Computed values

DSH gives chalcopyrite BeGeN2 (+1.6% biaxial strain in the (100) plane) a calculated band gap of 4.79 eV. In experiments on unstrained BeGeN2 (Pmc21), the band gap is 4.9 eV (powder, diffuse reflectance).
r²SCAN+rVV10 predicts that tetragonal ordered Sn0.75Ge0.25Te in No. 123 has a field gradient Vzz (Ge) of -1.88 ×10²¹ V/m², a field gradient's asymmetry (Ge) of 0.00, a quadrupole coupling size (Ge) of 8.90 MHz and a highest NQR line (Ge) of 1.48 MHz.
PET-MAD-S 1.6+D3(BJ) (machine-learned potential) predicts that monoclinic SnPt3S8 in No. 12 has a lowest optical phonon at the zone centre (negative if imaginary) of 33.59 cm⁻¹.
r²SCAN+rVV10 predicts that P213 RuSi(100) on P42/mnm TiO2(100) has a work of separation of 0.83 J/m², a shortest distance across of 1.70 Å and an interface dipole of -0.63 eV.